Simulation summary

At the r2SCAN level, NiPd2Zn4 [I4/mmm] shows a Ni 3d PDOS per atom integrated over occupied states of 9.1, an EF-referenced center of mass of the occupied Ni 3d partial DOS of -1.80 eV, a Pd 4d PDOS per atom integrated over occupied states of 9.6, an EF-referenced center of mass of the occupied Pd 4d partial DOS of -3.31 eV, a Zn 3d PDOS per atom integrated over occupied states of 10 and an EF-referenced center of mass of the occupied Zn 3d partial DOS of -7.35 eV.
According to r2SCAN+rVV10, Hg3USe2F6 [C2/m] has a U-site μ_spin magnitude (incl. SOC) of 0.80 Bohr magnetons.
According to r2SCAN, W2Ir3B5 [P-6m2] has a compression modulus of 320 GPa.
At the HSE06 level, K2Ag2MgBr6 [C2/m] shows a calculated band-gap energy of 3.34 eV.
At the r2SCAN+U level, cubic Sr4Nb3MoO12 [Im-3m, no. 229] shows a reflectivity at 450 nm of 28 %, a reflectivity at 550 nm of 26 %, a reflectivity at 633 nm of 13 % and a reflectivity at 650 nm of 11 %.
According to r2SCAN+rVV10, tetragonal lithium yttrium borohydride [P-42m, no. 111] has an EFG Vzz (Li) of 0.00 ×10²¹ V/m², an EFG Vzz (Y) of 4.75 ×10²¹ V/m², an EFG asymmetry parameter η at the Y site of 0.00, an EFG Vzz (B) of -0.76 ×10²¹ V/m², an EFG asymmetry parameter η at the B site of 0.65 and a B NQCC (absolute value) of 0.745 MHz.
At the r2SCAN+rVV10 level, Fr3P2Cl9 [P-3m1] shows a distance to the convex hull of 0.0 meV per atom, a crystal density of 4.16 g cm⁻³ and a ΔHf (incl. SOC) of -1.483 eV per atom.
At the r2SCAN level, tetragonal LaCr4N4 [I4/m, no. 87] shows an interband part of Im ε(ω) at a photon energy of 3 eV of 10 and an interband part of Im ε(ω) at a photon energy of 5 eV of 8.8.
At the r2SCAN+U level, Sr2TaMoO6 [Fm-3m] shows an EFG Vzz (O) of 2.05 ×10²¹ V/m², an EFG asymmetry parameter η at the O site of 0.11, an O NQCC (absolute value) of 1.27 MHz and a highest zero-field quadrupole resonance frequency of the O nuclei of 0.379 MHz.
At the r2SCAN+rVV10 level, Rb2AcScS4 [P2/m] shows a CBM effective mass of 0.78 m0.
At the r2SCAN level, the Mössbauer hyperfine parameters of 193Ir in orthorhombic La3Ir2Pd2Si4 [Immm, no. 71] shows an isomeric shift of iridium referred to Ir metal of 0.01 mm/s.
At the r2SCAN level, orthorhombic YAu2Zn4 [Cmmm, no. 65] shows a PDOS(EF) of yttrium 4d orbitals per eV per atom of Y of 0.72, a PDOS(EF) of gold 5d orbitals per eV per atom of Au of 0.063 and a PDOS(EF) of zinc 3d orbitals per eV per atom of Zn of 0.006.
According to r2SCAN, monoclinic CuBSSe [Cc, no. 9] (+1.6% (100) biaxial strain, out-of-plane dimension fixed) has a median optical transition energy of 5.360 eV, an E_strained − E_unstrained of 6.081 meV per atom and a mean in-plane normal stress in the tension-positive convention of 3.967 GPa.
According to r2SCAN, a neutral Sb antisite on the Ge site (Sb_Ge) in tetragonal Ti5Ge2Sb [I4/mcm, no. 140] (32-atom simulation cell) has an electronic DOS in a window of about ±0.4 eV centered on the Fermi energy of 0.884 states/eV per atom.
At the r2SCAN with spin–orbit coupling level, electrons in Ta2PdSe2S4 [C2/m] (remark: The undoped crystal's own electrons and holes change the coefficient by 10 μV/K or more up to 10²¹ per cm³ at 300 K, up to 10²¹ at 600 K and up to 10²¹ at 900 K, and the second set's often at heavier doping and lower temperature too. Those values hang on the overlap, and on giving electrons and holes the same relaxation time. r2SCAN can close a real gap. HSE06 gives these bands no gap) shows a S at carrier concentration 1e+18 cm⁻³ and T = 300 K of -20 uV/K, a S at carrier concentration 1e+19 cm⁻³ and T = 300 K of -19 uV/K, a S at carrier concentration 1e+20 cm⁻³ and T = 300 K of -19 uV/K and a S at carrier concentration 1e+21 cm⁻³ and T = 300 K of -4 uV/K.
At the HSEsol level, alpha-tin monosulfide (under 1 GPa pressure) shows a calculated direct band gap of 1.449 eV. As measured, SnS (orthorhombic puckered-layer (Pmcn), Pnma) at ambient pressure has a smallest direct gap of 1.28 eV (300 K, polarized reflection/transmission).
At the r2SCAN level, tetragonal TiPd6Te [P4/mmm, no. 123] shows a small-sphere absorption in water over the 400–700 nm range of 11 μm²/μm³ and a small-sphere absorption in water over the 700–1350 nm range of 4.1 μm²/μm³.
At the HSE06 level, orthorhombic La4Cu3Ge [Pmm2, no. 25] shows an electronic DOS in a window of about ±0.2 eV centered on the Fermi energy of 0.851 states/eV per atom.
At the r2SCAN level, Ca2RhCu3Ga4 [P-4m2] shows a V/N of 17.4 Å³ per atom.
According to r2SCAN+U, monoclinic ZnNiF5 [P2_1/c, no. 14] has a V/N of 11.3 Å³ per atom.
According to PET-MAD-S 1.6 (machine-learned potential), GaInSe2 [R3m] has a V/N of 25.4 Å³ per atom.
At the r2SCAN+rVV10 level, tetragonal Ag3InAl2Se6 [I-4, no. 82] shows a rate of change of the band gap with pressure of 43.0 meV/GPa, a calculated derivative of the band gap with respect to ln V of -2.53 eV, a calculated rate of change of the minimum vertical gap with the natural logarithm of volume of -2.53 eV and a bulk modulus under hydrostatic loading of 58.9 GPa.
At the r2SCAN+rVV10 level, monoclinic EuGdAuTe3 [P2_1/m, no. 11] shows an average QTAIM atomic volume of Eu of 21.6 Å3, an average QTAIM atomic volume of Gd of 18.2 Å3, an average QTAIM atomic volume of Au of 24.1 Å3 and an average QTAIM atomic volume of Te of 39.2 Å3.
At the r2SCAN level, hexagonal Y3IrPtIn3 [P-6, no. 174] shows an average QTAIM atomic volume of Y of 15.4 Å3, an average QTAIM atomic volume of Ir of 27.9 Å3, an average QTAIM atomic volume of Pt of 28.1 Å3 and an average QTAIM atomic volume of In of 27.6 Å3.
According to r2SCAN, tetragonal FeRh5Ir2 [I4/mmm, no. 139] has a magnetization M of 0.00 μB per atom.
According to LDA, ZrTiSi4 [C2/m] has an electronic DOS in a window of about ±0.2 eV centered on the Fermi energy of 0.663 states/eV per atom.
According to r2SCAN, hexagonal TaNi6Al [P6_3/mmc, no. 194] has a worst-axis ρ0λ of 50.4 ×10⁻¹⁶ Ω m².
At the r2SCAN+rVV10 level, rhombohedral CsRb2Au3P2 [R-3m, no. 166] shows a density-of-states mass of conduction electrons of 0.92 m0, a NC (300 K) of 2.2e+19 per cm³, a spacing of the two lowest CBs of 0.23 eV, an effective mass of holes of 0.78 m0, a hole density-of-states effective mass of 2.1 m0 and a hole effective density of states (Nv) at 300 K of 7.9e+19 per cm³.
According to r2SCAN, LaCoGeSi2 [I4mm] has a calculated band-gap energy of 0.00 eV.
At the HSE06 level, orthorhombic Hf2Zn2Sn [Cmmm, no. 65] shows a V/N of 18.6 Å³ per atom.
According to r2SCAN+rVV10, the Zn(0001)–LaAlO3(10−10) interface (remark: this method failed a lab check: a work of adhesion's change between two substrates) has a work of separation of 0.72 J/m^2, a work of adhesion (limited to the metal's work of cohesion) of 0.72 J/m^2 and a contact angle (CA) of 76 deg.
According to HSE06, orthorhombic RbNbTeO6 [Imma, no. 74] has a calculated band-gap energy of 4.08 eV.